First-principles data

Formula; Space group; Case; measured; Theory; Remark; Result
LiAgAl2Se4; I-42m; -; -; GGA-PBEsol; -; "computed maximum gap around the Fermi energy 1.496 eV; computed occupied-unoccupied gap 1.496 eV"
Cl2LiRb; P4/nmm; -; -; WC; -; "computed maximum gap around the Fermi energy 4.855 eV; computed occupied-unoccupied gap 4.855 eV"
Cd2Se3TeZn2; R3m; Cu at the Cd position (site 1 of 2), site fraction 1/8; -; HSE; -; "computed maximum gap around the Fermi energy 1.286 eV; computed occupied-unoccupied gap 0.000 eV"
LiNaS; P4/nmm; Pb at the Na position, dopant: Pb, 12.5%; -; HSE; -; "computed maximum gap around the Fermi energy 1.803 eV; computed occupied-unoccupied gap 0.870 eV; net spin magnetic moment per cell 1 μB; highest spin magnetic moment among all atomic sites 0.310 μB"
MoO3; Pnna; -; MoO3 (Pnma): band gap = 2.9 eV (crystalline); r2SCAN0; -; "computed maximum gap around the Fermi energy 4.101 eV; computed occupied-unoccupied gap 4.101 eV"
paratellurite (O2Te); -; Li at the Te position, dopant: Li, 6.25%; undoped O2Te (P41212): band gap = 3.58 eV (powder, 295 K, diffuse reflectance); DD-r2SCANH; doubtful; computed maximum gap around the Fermi energy 1.853 eV
K2TiS3; C2/c; neutral S vacancy (6-fold site), 24-atom cell; -; HSE; -; "computed maximum gap around the Fermi energy 1.933 eV; computed occupied-unoccupied gap 0.960 eV"
B2HgO6Sn; R-3; -; -; HSE; -; "computed maximum gap around the Fermi energy 3.503 eV; computed occupied-unoccupied gap 3.503 eV"
Zn2TiO4; P4322; Sc substituting for Ti, 1 in 4; undoped Zn2TiO4 (cubic inverse spinel, Fd-3m): optical gap = 3.56 eV (direct Tauc plot, phase assigned within multiphase powder, diffuse reflectance Tauc plot); HSE; -; "computed maximum gap around the Fermi energy 3.518 eV; computed occupied-unoccupied gap 0.000 eV; net spin magnetic moment per cell 1 μB; highest spin magnetic moment among all atomic sites 0.154 μB"
AgNCO; R-3; -; -; r2SCAN+D3(BJ)-ATM; -; "computed maximum gap around the Fermi energy 3.330 eV; computed occupied-unoccupied gap 3.330 eV"
Ca2LaNbO6; R3; S at the O position (next to 2 Ca, 1 La and 1 Nb), site fraction 1/18; -; LC-ωPBE; -; "computed maximum gap around the Fermi energy 9.511 eV; computed occupied-unoccupied gap 9.511 eV"
Ba2Cu2SSe2; C2/m; Mg at the Cu position, site fraction 1/8; -; r²SCAN; -; "computed maximum gap around the Fermi energy 1.299 eV; computed occupied-unoccupied gap 0.000 eV"